Computed values

## Tc(0001) [P6_3/mmc]/TiAl(101) [P4/mmm] interface
r2SCAN+rVV10 results
work of interfacial separation: 5.06 J/m2
shortest interatomic distance across the interface: 2.67 Å
work function of Tc minus that of TiAl: 0.24 eV

## monoclinic AlBi2S4I [C2/m]
r2SCAN+rVV10 shifted to the HSE06 gap results
calculated E_onset − E_g: 0.08 eV
direct optical absorption onset E_onset at 10 μm⁻¹: 2.97 eV
α_direct at λ = 589 nm: 0.00 per μm
ideal solar cell efficiency η (thickness L = 0.5 μm, direct absorption): 14.6 %

## CaV(BO3)2 [P-1]
r2SCAN+U results
nearest-neighbour bond length d(B–O): 1.36 Å
nearest-neighbour bond length d(V–O): 1.89 Å
nearest-neighbour bond length d(Ca–O): 2.37 Å

## tetragonal SnPt6Nb [P4/mmm], neutral interstitial hydrogen, 32-atom supercell, elemental reference states
rev-vdW-DF2 results
remark: doubtful: it includes the strain energy of another functional's geometry
defect formation energy: 0.98 eV

## hexagonal AlTi3 [P6_3/mmc]
r²SCAN results
shear modulus μ: 65 GPa
E: 166 GPa
lab value: shear modulus = 59 GPa, Young's modulus = 140 GPa (DO_19, 298 K)

## tetragonal InPd4Ba2Ge3 [P-4m2]
r²SCAN results
formation energy: -0.67 eV/atom

## Ag2F(01-11) [P-3m1]/HfSiO4(100) [I4_1/amd]
r2SCAN+rVV10 with HSE06 band edges results
remark: this method failed a lab check: a barrier's change between two metals on one substrate
Φ_Bn: 3.60 eV
Φ_Bp: 3.69 eV

## monoclinic MoGd2O6 [C2/c]
HSE06 results
calculated E_gap: 3.46 eV
lab value: band gap = 3.28 eV (powder, absorption edge from reflection spectrum)

## Ca2ScVO6 [P4/mmm]
PET-OMat-S (machine-learned potential) results
C11: 285.6 GPa
C12: 82.42 GPa
C13: 75.44 GPa
C33: 300.2 GPa
C44: -218.0 GPa

## Tl2MnGeCl6 [R-3]
r2SCAN+U+rVV10 results
effective mass of electrons in the (001) plane: 0.69 m0
c-axis electron effective mass: 0.64 m0

## tetragonal AlB2N2P [I-4m2], uniaxial [110] strain of -3%
HSE06 results
calculated E_gap: 1.98 eV

## Ba6Pt2N [P21/c]
r²SCAN results
plasma energy ħω_p: 1.53 eV
root-mean-square Fermi velocity: 2.13 ×10⁵ m/s
interconnect figure of merit ρλ: 47.9 ×10⁻¹⁶ Ω m²
lowest plasma frequency ω_p: 1.39 eV
largest principal plasma frequency: 1.64 eV
figure of merit ρλ along the optimal transport axis: 42.0 ×10⁻¹⁶ Ω m²

## fcc PuH2
r²SCAN results
wavelength of the dip in reflectivity: 490 nm
reflectance at the dip: 23 %

## InGaAs2(100) [P-4m2] [zincblende (110)]/InGaP2(100) [P-4m2] [zincblende (110)] heterojunction
HSE06 results
remark: not checked against measurements
valence band offset of InGaAs2 with respect to InGaP2: 0.54 eV
conduction band offset of InGaAs2 with respect to InGaP2: -0.67 eV

## Au4InSn2Sb [I4/mmm]
GGA-PBEsol results
DOS within ~0.2 eV of E_F: 0.420 states/eV per atom
C11: 167.6 GPa
C12: 49.41 GPa
C13: 45.91 GPa
C33: 175.9 GPa
C44: -2.15 GPa

## orthorhombic Ta2Nb2AsBi3 [Pmm2]
GGA-PBEsol results
minimum optical phonon frequency ω_min at the Γ point (imaginary modes negative): 39.47 cm^-1

## monoclinic Cu3Pd4Mg2 [C2/m]
r²SCAN results
Pd 4d PDOS at E_F (states/eV/Pd atom): 0.18
Cu 3d PDOS at E_F (states/eV/Cu atom): 0.093

## NaPO3NH3 [P63], at 300 K
r²SCAN results
median velocity of the phonons responsible for heat conduction: 3.1 km/s

## orthorhombic AlScN2 [Pmc2_1], vacancy on the aluminum sublattice
r2SCAN with HSE06 band edges results
(+1/+3) thermodynamic transition level above the valence band edge: 0.95 eV
(+1/+3) thermodynamic transition level below the conduction band edge: 3.27 eV
(0/+1) thermodynamic transition level above the valence band edge: 1.42 eV
(0/+1) thermodynamic transition level below the conduction band edge: 2.80 eV
(−3/−2) thermodynamic transition level above the valence band edge: 1.98 eV
(−3/−2) thermodynamic transition level below the conduction band edge: 2.25 eV

## tetragonal Ag3Ti [P4/nmm]
OFR2 results
remark: doubtful: it includes the strain energy of another functional's geometry
formation energy: -0.03 eV/atom

## triclinic Sb2Se3 [P-1]
HSE06+D3(BJ) results
calculated direct gap E_g,dir: 1.879 eV
lab value: Sb2Se3 (phase not stated): smallest direct gap = 1.17 eV (polycrystal, stoichiometric)

## wolframite-type VInO4 [P2/c], oxygen self-interstitial, growth conditions giving the lowest defect formation energy
r2SCAN with HSE06 band edges results
charge-state +1 formation energy (E_F at the VB maximum): 2.11 eV
charge-state 0 formation energy (E_F at the VB maximum): 3.22 eV
charge-state -1 formation energy (E_F at the VB maximum): 6.05 eV
charge-state -2 formation energy (E_F at the VB maximum): 7.87 eV

## tetragonal GaRh2LaGe [I4mm]
r²SCAN results
n(Ge 4p) per atom summed over filled states: 2.7
E_F-referenced center of mass of the occupied Ge 4p partial DOS: -3.42 eV

## tetragonal La2BaO2 [I4/mmm], (105) slab
r²SCAN results
surface energy per unit area: 0.48 J/m2